| Crystal | Space group | expt. | Method | Mean coefficient of linear thermal expansion at T = 300 K [10⁻⁶/K] | Grüneisen parameter at 300 K | Heat capacity Cp at 300 K [J/(mol K)] | 298.15 K entropy [J/(mol K)] |
|---|---|---|---|---|---|---|---|
| MgSe | R3m | MgSe (phase not stated): standard entropy 62.8 J/(mol K) (298 K); MgSe (rock salt, Fm-3m): heat capacity 47.98 J/(mol K) (298 K) | DFT (r2SCAN) | 6.062 | 0.630 | 46.00 | 63.46 |
| YTi3B8 | P6/mmm | - | DFT-PBEsol | 5.275 | 1.310 | 188.6 | 129.2 |
| chalcopyrite GaCuSe2 | I-42d | linear thermal expansion coefficient 13.1 10⁻⁶/K (in the basal plane, 295 K) | PET-OMAD-S (machine-learned potential) | 8.087 | 0.888 | 95.20 | 147.56 |
| Be2TeO | Cm | - | DFT (r2SCAN) | 6.805 | 0.599 | 71.64 | 78.12 |